Computed values

According to HSE06, cubic MgTiIrRh (space group No. 216) has a VRH Poisson's ratio of 0.258, a longitudinal wave speed cL in a polycrystal of 5.831 km/s, a speed of sound (shear waves, polycrystal) of 3.328 km/s and an elastic-constant Debye temperature TD of 453.1 K.
According to optPBE-vdW, cubic Ni₂SiSe₄ (space group No. 227) has a VRH Poisson's ratio of 0.390.
According to PBEsol, A15 Mo₃Ir has a VRH Poisson's ratio of 0.328, a longitudinal wave speed cL in a polycrystal of 5.932 km/s, a speed of sound (shear waves, polycrystal) of 3.000 km/s and an elastic-constant Debye temperature TD of 405.6 K. As measured, it has a Debye temperature of 452 K (calorimetric, specific heat).
At the PBEsol level, cubic MoCu₃Te₄ (space group No. 215) shows a VRH Poisson's ratio of 0.275, a longitudinal wave speed cL in a polycrystal of 3.024 km/s, a speed of sound (shear waves, polycrystal) of 1.684 km/s and an elastic-constant Debye temperature TD of 193.6 K.